Calculated properties

At the HSE level, Zr2Rh3Si (space group R-3m) shows a calculated bandgap energy of 0.00 eV.
At the r²SCAN level, YbGa$_{4}$ (space group I4/mmm) shows a ⟨V$_{Bader}$⟩(Yb) of 17.9 Å^3 and a ⟨V$_{Bader}$⟩(Ga) of 19.7 Å^3.
At the r²SCAN level, the BaPdAs$_{2}$(111) surface (space group Cmcm) shows a surface energy of 0.68 J/m2.
According to r2SCAN+rVV10, PdNF (space group P-1) has a solar absorptance of an opaque sample of 76 %, a visible light transmission (VLT) through a 10 nm film of 77 %, a width of the hyperbolic frequency range of 0.81 eV and an average interband ε₂ between 800 and 2500 nm of 3.9.
At the r2SCAN+rVV10 with HSE06 band edges level, the orthorhombic AgCu$_{2}$PS$_{4}$(010)/M'-GdTaO$_{4}$(11-1) heterointerface (remark: 4f levels left out) shows an E$_{v}$(AgCu$_{2}$PS$_{4}$) - E$_{v}$(GdTaO$_{4}$) of 2.57 eV and an E$_{c}$(AgCu$_{2}$PS$_{4}$) - E$_{c}$(GdTaO$_{4}$) of -0.54 eV.
At the r2SCAN + SOC level, holes in ordered GeTe$_{0.25}$Se$_{0.75}$ (space group Pmn2$_{1}$) (remark: The undoped crystal's own electrons and holes change the coefficient by 10 μV/K or more up to 10¹⁸ per cm³ at 600 K and up to 10¹⁹ at 900 K, and the second set's often at heavier doping and lower temperature too. Those values hang on the gap, and on giving electrons and holes the same relaxation time. r2SCAN usually makes a gap too narrow. HSE06 gives these bands a gap of 0.81 eV) shows a thermopower S with 1e+18 carriers/cm³ at 900 K of 202 μV/K, a thermopower S with 1e+19 carriers/cm³ at 900 K of 428 μV/K, a thermopower S with 1e+20 carriers/cm³ at 900 K of 289 μV/K and a thermopower S with 1e+21 carriers/cm³ at 900 K of 123 μV/K.
At the r2SCAN+U level, U$_{2}$(C$_{2}$O$_{4}$)F$_{6}$·2H$_{2}$O (space group C2/c) shows a C44 of 49.0 GPa, a C55 of 34.4 GPa, a C66 of 23.7 GPa, a C15 of 42.4 GPa, a C25 of 15.5 GPa and a C35 of 5.3 GPa.
Experimentally, undoped Sr2ZnTeO6 (C2/m) has a band gap of 4.14 eV (powder, 298 K, diffuse reflectance). According to r2SCAN+D3(BJ)-ATM, fluorine replacing oxygen (FO) (5-fold site) in Sr$_{2}$ZnTeO$_{6}$ (space group C2/m) (1-in-24 replacement) has a calculated maximum gap around the Fermi energy of 1.867 eV and a calculated HOMO-LUMO gap of 0.000 eV.
According to r²SCAN, Ti3Te4 (space group P63/m) has a ⟨μ$_{spin}$(Ti)⟩ including induced moments of 0.79 Bohr magnetons.
According to r²SCAN, CeSF (space group P4/nmm) (at 600 K) has a phononic part of the thermal conductivity for heat flow along the crystallographic a axis of 2.4 W/m-K, a lattice thermal conductivity κ$_{l}$ in the b direction of 2.4 W/m-K and a LTC along the c-axis of 2.2 W/m-K.
According to HSE, a silicon monovacancy (VSi) in Cu$_{2}$BeSiS$_{4}$ (space group I-42m) (remark: further charges may be stable) has an acceptor ionization energy (-/0) of 0.72 eV, a (-/0) level's depth below the conduction band minimum of 1.99 eV, a (2-/-) level relative to the valence band maximum of 1.17 eV, a (2-/-) level's depth below the conduction band minimum of 1.54 eV, a (3-/2-) level relative to the valence band maximum of 1.60 eV and a (3-/2-) level's depth below the conduction band minimum of 1.11 eV.
According to r²SCAN, a (010)-oriented surface of strontium metaniobate (SrNb$_{2}$O$_{6}$) (space group C2/m) (SrNb$_{2}$O$_{6}$-terminated, with SrNb$_{2}$O$_{6}$ beneath) has a surface relaxation Δz of the outer Nb atoms (relative to the slab center, outward positive) of -0.11 Å and a surface relaxation Δz of the outer Sr atoms (relative to the slab center, outward positive) of -0.09 Å.
According to PET-OMAD-S+D3(BJ) (machine-learned potential), ordered CdPbS$_{1.5}$Te$_{0.5}$ (space group R3m) has a V/N of 30.7 Å^3/atom.
According to r2SCAN+rVV10 with HSE06 band edges, the cubic SiC$_{2}$N$_{4}$(110)/orthorhombic Ca$_{2}$SnO$_{4}$(101) heterointerface has an E$_{v}$(SiC$_{2}$N$_{4}$) - E$_{v}$(Ca$_{2}$SnO$_{4}$) of -0.32 eV and an E$_{c}$(SiC$_{2}$N$_{4}$) - E$_{c}$(Ca$_{2}$SnO$_{4}$) of 0.77 eV.
At the r2SCAN shifted to the HSE06 gap level, RbScO$_{2}$ (space group P6$_{3}$/mmc) shows a photon energy at which the direct absorption coefficient reaches 1 μm⁻¹ of 5.57 eV, a calculated absorption onset relative to the band gap of 0.48 eV, a photon energy at which the direct absorption coefficient reaches 10 μm⁻¹ of 5.85 eV, an α at 589 nm (direct transitions only) of 0.00 per μm and an ideal solar cell efficiency for a 0.5 μm thick absorber with direct absorption only of 0.0 %.
At the HSE06 + SOC level, electron carriers in NaInCr$_{2}$O$_{8}$·2H$_{2}$O (space group C2/m) shows a peak thermoelectric power factor per relaxation time at room temperature of 17 ×10¹⁰ W/(m K² s), a peak thermoelectric power factor per relaxation time at 600 K of 21 ×10¹⁰ W/(m K² s) and a peak thermoelectric power factor per relaxation time at 900 K of 21 ×10¹⁰ W/(m K² s).